Calculated properties

Task: estimate the DFT-r2SCAN result for BaCr2S4 (space group Pmmn, no. 59) (at 600 kelvin).
Answer: lattice contribution to the thermal conductivity parallel to a 3.6 W/(m·K), lattice contribution to the b-axis thermal conductivity 1.6 W/(m·K) and c-axis phonon thermal conductivity kph 3.9 W/(m·K)

Task: estimate the r²SCAN+rVV10 result for InSb2S4Cl (space group C2/m, no. 12) (at 300 kelvin).
Answer: lattice contribution to the thermal conductivity parallel to a 1.1 W/(m·K), lattice contribution to the b-axis thermal conductivity 2.5 W/(m·K) and c-axis phonon thermal conductivity kph 0.64 W/(m·K)

Task: estimate the r²SCAN+U result for Ni2FeRhO6 (space group R3, no. 146) (at 300 kelvin).
Answer: lattice thermal conductivity 13 W/(m·K), monoisotopic lattice thermal conductivity 13 W/(m·K), lattice thermal conductivity at a grain size of 100 nm 7.9 W/(m·K), phononic thermal diffusivity 4.2 mm²/s, CV per unit volume 3.21 MJ/(m³ K) and heat-capacity-weighted anharmonic linewidth-to-frequency ratio in percent 1.4

Q: What does DFT-r2SCAN give for Cu2B2Se3S (space group C2) (at 300 K)?
A: The lattice thermal conductivity is 7.0 W/(m·K), the monoisotopic lattice thermal conductivity is 7.2 W/(m·K), the lattice thermal conductivity at a grain size of 100 nm is 3.3 W/(m·K), the phononic thermal diffusivity is 3.3 mm²/s, the CV per unit volume is 2.15 MJ/(m³ K) and the heat-capacity-weighted anharmonic linewidth-to-frequency ratio in percent is 1.7.

Q: What does r²SCAN+rVV10 give for AsSeI (space group P21/c, no. 14) (at 600 kelvin)?
A: The lattice contribution to the b-axis thermal conductivity is 0.93 W/(m·K).

Task: estimate the DFT-r2SCAN result for Mg30CdZnO32 (space group P4/mmm) (at 600 K).
Answer: lattice thermal conductivity 11 W/(m·K), monoisotopic lattice thermal conductivity 11 W/(m·K), lattice thermal conductivity at a grain size of 100 nm 6.7 W/(m·K), phononic thermal diffusivity 2.7 mm²/s, CV per unit volume 4.06 MJ/(m³ K) and heat-capacity-weighted anharmonic linewidth-to-frequency ratio in percent 2.4

Q: What does DFT-r2SCAN give for Cr2N (space group P-31m, no. 162) (at 600 kelvin)?
A: The lattice thermal conductivity is 12 W/(m·K), the monoisotopic lattice thermal conductivity is 12 W/(m·K), the lattice thermal conductivity at a grain size of 100 nm is 8.7 W/(m·K), the phononic thermal diffusivity is 3.1 mm²/s, the CV per unit volume is 3.78 MJ/(m³ K) and the heat-capacity-weighted anharmonic linewidth-to-frequency ratio in percent is 1.2.

Q: What does r²SCAN+rVV10 give for Sr2OI2 (space group Ibam, no. 72) (at 300 kelvin)?
A: The lattice contribution to the thermal conductivity parallel to a is 0.59 W/(m·K), the lattice contribution to the b-axis thermal conductivity is 0.70 W/(m·K) and the c-axis phonon thermal conductivity kph is 1.6 W/(m·K).

Task: estimate the r²SCAN+rVV10 result for GeSe (space group R-3m, no. 166) (at 600 kelvin).
Answer: lattice thermal conductivity 2.8 W/(m·K), monoisotopic lattice thermal conductivity 2.9 W/(m·K), lattice thermal conductivity at a grain size of 100 nm 2.2 W/(m·K), phononic thermal diffusivity 1.6 mm²/s, CV per unit volume 1.72 MJ/(m³ K) and heat-capacity-weighted anharmonic linewidth-to-frequency ratio in percent 3.4

Q: What does DFT-r2SCAN give for Ho2S3 (space group Pnma, no. 62) (at 600 kelvin)?
A: The lattice contribution to the thermal conductivity parallel to a is 1.5 W/(m·K), the lattice contribution to the b-axis thermal conductivity is 2.2 W/(m·K) and the c-axis phonon thermal conductivity kph is 1.6 W/(m·K).

Task: estimate the DFT-r2SCAN result for NbSb3O8 (space group Pc, no. 7) (at 600 kelvin).
Answer: lattice contribution to the thermal conductivity parallel to a 1.5 W/(m·K), lattice contribution to the b-axis thermal conductivity 2.1 W/(m·K) and c-axis phonon thermal conductivity kph 1.8 W/(m·K)

Task: estimate the DFT-r2SCAN result for Ag4SiO4 (space group P42/n, no. 86) (at 300 kelvin).
Answer: lattice contribution to the thermal conductivity parallel to a 1.1 W/(m·K), lattice contribution to the b-axis thermal conductivity 1.1 W/(m·K) and c-axis phonon thermal conductivity kph 0.82 W/(m·K)

Task: estimate the DFT-r2SCAN result for ZnZrF6 (space group R-3, no. 148) (at 300 kelvin).
Answer: lattice thermal conductivity 2.8 W/(m·K), monoisotopic lattice thermal conductivity 2.8 W/(m·K), lattice thermal conductivity at a grain size of 100 nm 2.5 W/(m·K), phononic thermal diffusivity 1.2 mm²/s, CV per unit volume 2.41 MJ/(m³ K) and heat-capacity-weighted anharmonic linewidth-to-frequency ratio in percent 4.8

Task: estimate the DFT-r2SCAN result for MgHfWO6 (space group P42nm, no. 102) (at 300 kelvin).
Answer: lattice contribution to the thermal conductivity parallel to a 6.3 W/(m·K), lattice contribution to the b-axis thermal conductivity 6.3 W/(m·K) and c-axis phonon thermal conductivity kph 5.5 W/(m·K)

Q: What does DFT-r2SCAN give for InB5O8(OH)2 (space group C2, no. 5) (at 600 kelvin)?
A: The lattice thermal conductivity is 7.0 W/(m·K), the monoisotopic lattice thermal conductivity is 7.0 W/(m·K), the lattice thermal conductivity at a grain size of 100 nm is 5.3 W/(m·K), the phononic thermal diffusivity is 1.8 mm²/s, the CV per unit volume is 3.94 MJ/(m³ K) and the heat-capacity-weighted anharmonic linewidth-to-frequency ratio in percent is 3.8.

Task: estimate the DFT-r2SCAN result for BaB2S6 (space group Cmce, no. 64) (at 600 kelvin).
Answer: lattice thermal conductivity 1.0 W/(m·K), monoisotopic lattice thermal conductivity 1.0 W/(m·K), lattice thermal conductivity at a grain size of 100 nm 0.90 W/(m·K), phononic thermal diffusivity 0.56 mm²/s, CV per unit volume 1.80 MJ/(m³ K) and heat-capacity-weighted anharmonic linewidth-to-frequency ratio in percent 7.0

Task: estimate the DFT-r2SCAN result for ZnTeO3 (space group Pbca) (at 300 K).
Answer: lattice thermal conductivity 1.7 W/(m·K), monoisotopic lattice thermal conductivity 1.7 W/(m·K), lattice thermal conductivity at a grain size of 100 nm 1.4 W/(m·K), phononic thermal diffusivity 0.74 mm²/s, CV per unit volume 2.28 MJ/(m³ K) and heat-capacity-weighted anharmonic linewidth-to-frequency ratio in percent 3.9

Task: estimate the r²SCAN+rVV10 result for Bi2Hg3S2Cl8 (space group C2/m, no. 12) (at 300 kelvin).
Answer: lattice thermal conductivity 0.80 W/(m·K), monoisotopic lattice thermal conductivity 0.80 W/(m·K), lattice thermal conductivity at a grain size of 100 nm 0.67 W/(m·K), phononic thermal diffusivity 0.54 mm²/s, CV per unit volume 1.48 MJ/(m³ K) and heat-capacity-weighted anharmonic linewidth-to-frequency ratio in percent 6.4

Q: What does r²SCAN+U give for olivine LiNiAsO4 (at 300 kelvin)?
A: The lattice contribution to the thermal conductivity parallel to a is 3.7 W/(m·K), the lattice contribution to the b-axis thermal conductivity is 5.5 W/(m·K) and the c-axis phonon thermal conductivity kph is 4.7 W/(m·K).

Q: What does DFT-r2SCAN give for Na2PbO2 (space group Pbcn) (at 300 K)?
A: The lattice thermal conductivity is 1.0 W/(m·K), the monoisotopic lattice thermal conductivity is 1.1 W/(m·K), the lattice thermal conductivity at a grain size of 100 nm is 0.89 W/(m·K), the phononic thermal diffusivity is 0.50 mm²/s, the CV per unit volume is 2.11 MJ/(m³ K) and the heat-capacity-weighted anharmonic linewidth-to-frequency ratio in percent is 5.6.

Q: What does DFT-r2SCAN give for SbO(AsO4) (space group P212121, no. 19) (at 600 kelvin)?
A: The lattice thermal conductivity is 2.8 W/(m·K), the monoisotopic lattice thermal conductivity is 2.9 W/(m·K), the lattice thermal conductivity at a grain size of 100 nm is 2.2 W/(m·K), the phononic thermal diffusivity is 1.1 mm²/s, the CV per unit volume is 2.60 MJ/(m³ K) and the heat-capacity-weighted anharmonic linewidth-to-frequency ratio in percent is 3.0.

Task: estimate the r²SCAN+U result for MnGeO4 (space group Cmmm, no. 65) (at 300 kelvin).
Answer: lattice contribution to the thermal conductivity parallel to a 41 W/(m·K), lattice contribution to the b-axis thermal conductivity 34 W/(m·K) and c-axis phonon thermal conductivity kph 68 W/(m·K)

Task: estimate the DFT-r2SCAN result for Ba3Ga(BO3)3 (space group R-3, no. 148) (at 300 kelvin).
Answer: lattice thermal conductivity 3.0 W/(m·K), monoisotopic lattice thermal conductivity 3.0 W/(m·K), lattice thermal conductivity at a grain size of 100 nm 2.0 W/(m·K), phononic thermal diffusivity 1.4 mm²/s, CV per unit volume 2.16 MJ/(m³ K) and heat-capacity-weighted anharmonic linewidth-to-frequency ratio in percent 2.2

Q: What does DFT-r2SCAN give for Mn2Ga5 (space group P4/mbm) (at 600 K) (remark: metallic, and in good metals electrons carry most of the heat; by PBEsol, their part is 21 W/(m K) at 300 K; the lattice part leaves out scattering by electrons, so may be too high)?
A: The lattice thermal conductivity is 2.5 W/(m·K), the monoisotopic lattice thermal conductivity is 2.5 W/(m·K), the lattice thermal conductivity at a grain size of 100 nm is 2.3 W/(m·K), the phononic thermal diffusivity is 0.91 mm²/s, the CV per unit volume is 2.75 MJ/(m³ K) and the heat-capacity-weighted anharmonic linewidth-to-frequency ratio in percent is 3.8.

Task: estimate the DFT-r2SCAN result for CaAlO(BO3) (space group Ccc2) (at 300 K).
Answer: lattice contribution to the thermal conductivity parallel to a 3.7 W/(m·K), lattice contribution to the b-axis thermal conductivity 2.9 W/(m·K) and c-axis phonon thermal conductivity kph 4.7 W/(m·K)

Q: What does DFT-r2SCAN give for TiCr5Ga2 (space group P-4m2, no. 115) (at 300 kelvin) (remark: metallic, and in good metals electrons carry most of the heat; the lattice part leaves out scattering by electrons, so may be too high)?
A: The lattice contribution to the thermal conductivity parallel to a is 13 W/(m·K), the lattice contribution to the b-axis thermal conductivity is 13 W/(m·K) and the c-axis phonon thermal conductivity kph is 12 W/(m·K).

Task: estimate the r²SCAN+rVV10 result for GaS (space group C2/m, no. 12) (at 300 kelvin).
Answer: lattice contribution to the thermal conductivity parallel to a 4.5 W/(m·K), lattice contribution to the b-axis thermal conductivity 24 W/(m·K) and c-axis phonon thermal conductivity kph 5.8 W/(m·K)
Experiment gives GaS (P63/mmc) a thermal conductivity of 10 W/(m K) (single crystal, in the basal plane, 295 K, steady-state heat flow).

Task: estimate the r²SCAN+rVV10 result for CsGdS2 (space group R-3m, no. 166) (at 300 kelvin).
Answer: lattice contribution to the thermal conductivity parallel to a 4.3 W/(m·K), lattice contribution to the b-axis thermal conductivity 4.3 W/(m·K) and c-axis phonon thermal conductivity kph 2.8 W/(m·K)

Q: What does r²SCAN+rVV10 give for Ba4Sb2O (space group I4mm, no. 107) (at 300 kelvin)?
A: The lattice contribution to the thermal conductivity parallel to a is 1.4 W/(m·K), the lattice contribution to the b-axis thermal conductivity is 1.4 W/(m·K) and the c-axis phonon thermal conductivity kph is 1.0 W/(m·K).

Q: What does r²SCAN+rVV10 give for CsErSiS4 (space group P212121, no. 19) (at 300 kelvin)?
A: The lattice thermal conductivity is 1.0 W/(m·K), the monoisotopic lattice thermal conductivity is 1.0 W/(m·K), the lattice thermal conductivity at a grain size of 100 nm is 0.85 W/(m·K), the phononic thermal diffusivity is 0.72 mm²/s, the CV per unit volume is 1.41 MJ/(m³ K) and the heat-capacity-weighted anharmonic linewidth-to-frequency ratio in percent is 2.2.

Task: estimate the r²SCAN+rVV10 result for La3CuSnSe7 (space group P63, no. 173) (at 300 kelvin).
Answer: lattice thermal conductivity 1.2 W/(m·K), monoisotopic lattice thermal conductivity 1.3 W/(m·K), lattice thermal conductivity at a grain size of 100 nm 0.89 W/(m·K), phononic thermal diffusivity 0.81 mm²/s, CV per unit volume 1.52 MJ/(m³ K) and heat-capacity-weighted anharmonic linewidth-to-frequency ratio in percent 1.9

Task: estimate the r²SCAN+rVV10 result for AsP5 (space group Cm, no. 8) (at 600 kelvin).
Answer: lattice thermal conductivity 9.1 W/(m·K), monoisotopic lattice thermal conductivity 9.1 W/(m·K), lattice thermal conductivity at a grain size of 100 nm 6.4 W/(m·K), phononic thermal diffusivity 4.7 mm²/s, CV per unit volume 1.92 MJ/(m³ K) and heat-capacity-weighted anharmonic linewidth-to-frequency ratio in percent 1.3